First-principles data

HISS gives CdGd3O (R-3m) (-1% uniaxial strain along [0001]) a computed bandgap energy of 0.0 eV. r2SCAN meta-GGA gives MgRhGa2 (P21/c) a ratio of absorption cross-section to particle volume for a small sphere suspended in water at wavelengths of 400 to 700 nm of 13 μm²/μm³ and a ratio of absorption cross-section to particle volume for a small sphere suspended in water at wavelengths of 700 to 1350 nm of 5.2 μm²/μm³. AM05 predicts that ordered InP0.25Sb0.75 (I-42m) has a polycrystalline shear modulus in the Voigt-Reuss-Hill approximation of 23.32 GPa, a modulus of elasticity (Hill average) of 59.79 GPa, a c11 of 66.97 GPa, a c12 of 34.61 GPa, a c13 of 35.17 GPa and a c33 of 67.05 GPa. r2SCAN meta-GGA gives Rb2ThF6 (P-62m) a single-axis rms displacement u_rms (Rb, 0 K) of 0.050 angstrom, a single-axis rms displacement u_rms (Th, 0 K) of 0.030 angstrom and a single-axis rms displacement u_rms (F, 0 K) of 0.066 angstrom. DFT-LDA gives C3S8 (P-1) (at 1.5 GPa) a mean atomic volume of 17 Å³/atom. Experiment gives C3S8 (P-1) at ambient pressure a volume of 20.98 Å³/atom (diffraction). DFT (PBEsol) predicts that SrTiPt2Al (I-4m2) has a min. optical phonon freq. at Γ (imag. as negative) of 103.2 cm^-1, a 300 K lattice-scattering resistivity in the basal plane of 70.94 μΩ-cm, a ρph(300 K) along c of 134.6 μΩ-cm, an e-ph coupling constant of 0.632 and an electron mean free path λ (300 K) of 2.201 nm. r2SCAN+U shifted to the HSE06 gap gives BaNiO2 (Cmcm) a computed E_onset − Eg of 0.22 eV, an energy at which direct absorption first reaches 10 per micrometre of 3.90 eV, a direct absorption coefficient at 589 nm of 0.00 per μm and a theoretical maximum power conversion efficiency of a 0.5 μm thick solar cell from direct absorption of 5.3 %. DFT (PBEsol) predicts that ScIn2AlN4 (P2/m) has a bulk elastic modulus of 203 GPa.